Laboratory data

Experiment gives CaTa2Bi2O9 (Cmc21, 56 atoms per cell, diffraction) a volume of the conventional unit cell of 739.7 Å³.

Experiment gives LaAu3F12 (R-3c, hexagonal axes, 96 atoms per cell, diffraction) a volume of the conventional unit cell of 1578 Å³.

Experiments find that La2Ni7 (Ce2Ni7 type, P63/mmc, 36 atoms per cell, X-ray powder diffraction) has a volume of the conventional unit cell of 547.5 Å³.

Experiments find that H6C4N4O (P21/c, Z = 4, 123 K, diffraction) has a volume of the conventional unit cell of 575.7 Å³.

Experiments find that Ca2RuH6 (fluorite-type metal lattice, Fm-3m, Z = 4, X-ray powder diffraction) has a volume of the conventional unit cell of 379.5 Å³.

Experiment gives Li3N (hexagonal, P6/mmm, 4 atoms per cell) a volume of the conventional unit cell of 44.65 Å³.

Experiment gives YCu (Pm-3m, 2 atoms per cell, 300 K) a volume of the conventional unit cell of 42.04 Å³.

Experiments find that U2OsAl3 (MgZn2 type, P63/mmc, Z = 2) has a volume of the conventional unit cell of 212.6 Å³.

Experiment gives Ta (Im-3m, 2 atoms per cell, X-ray powder diffraction) a volume of the conventional unit cell of 36.07 Å³.

Experiments find that ThC2 (β, tetragonal, I4/mmm, 6 atoms per cell, 1733 K) has a volume of the conventional unit cell of 96.99 Å³.

Experiments find that ErAgGe (P-62m, 9 atoms per cell, diffraction) has a volume of the conventional unit cell of 180.3 Å³.

Experiment gives K (bcc, Im-3m, 2 atoms per cell, 298 K) a volume of the conventional unit cell of 152.3 Å³.